silver aluminium selenide (AgAlSe$_{2}$) (Amm2) by AM05 → calculated bandgap energy 0.0 eV [observed: AgAlSe2 (I-42d): band gap = 2.7 eV (powder, diffuse reflectance)]
ScCrO$_{4}$ (Cmcm) by DFT (LDA) → calculated bandgap energy 0.0 eV
Mn$_{2}$Rh$_{3}$Ge (P-3m1) by hybrid DFT (HSE06) → calculated bandgap energy 0.0 eV
Pt$_{2}$CuZn (Pmm2) by WC → calculated bandgap energy 0.0 eV
SrB$_{2}$PtO$_{6}$ (R-3), +1% (11-20) biaxial strain by r²SCAN0 → calculated bandgap energy 5.1 eV
MgCdSe$_{2}$ (I-42d), constrained to the MgHgSe$_{2}$ lattice by SCAN → calculated bandgap energy 2.0 eV
CsInS$_{2}$ (I-4m2) by DFT (r2SCAN) → calculated bandgap energy 2.2 eV
Dy5Ru2Te2 (Cmcm) by hybrid DFT (HSE06) (remark: 4f levels left out) → calculated bandgap energy 0.0 eV
Sr$_{x}$Ba$_{1-x}$Gd$_{2}$O$_{4}$ (x = 0.375) (Pnma), random substitutional alloy by hybrid DFT (HSE06) → calculated bandgap energy 4.8 eV
TlPd$_{2}$Se$_{3}$ (P-3m1) by GW (G0W0@HSE06) → calculated bandgap energy 0.8 eV
HfZrMn3Ge4 (Fmm2) by BEEF-vdW → calculated bandgap energy 0.0 eV
GeF$_{3}$ (Fm-3m) by hybrid DFT (HSE06) → calculated bandgap energy 5.2 eV